Computed values

HSE06 hybrid DFT predicts that rhombohedral Cs2TlCl3 (No. 167) has a calculated VBM–CBM gap of 4.52 eV. HSE06 hybrid DFT gives orthorhombic PtGeO (No. 29) a calculated VBM–CBM gap of 1.89 eV. r2SCAN meta-GGA predicts that orthorhombic Ga2SnO4 (No. 40) has a calculated VBM–CBM gap of 3.49 eV. r2SCAN meta-GGA predicts that orthorhombic ordered Hf0.25Zr0.75O2 (No. 25) has a calculated VBM–CBM gap of 4.91 eV. r2SCAN+rVV10 predicts that triclinic C7H12Li2O11S (No. 2) has a calculated VBM–CBM gap of 2.91 eV. HSE06 hybrid DFT predicts that magnesite (magnesium carbonate) has a calculated VBM–CBM gap of 7.18 eV. r2SCAN meta-GGA gives monoclinic LuScGe2O7 (No. 5) a calculated VBM–CBM gap of 4.75 eV. When WMoS2Se2 (alloy, P63/mmc) is measured, the optical gap is 1.74 eV (nanostructure, UV-Vis absorbance). HISS+SOC predicts that a two-dimensional structure of monoclinic WMoS2Se2 (No. 10) (2 layers thick) has a calculated VBM–CBM gap of 1.76 eV.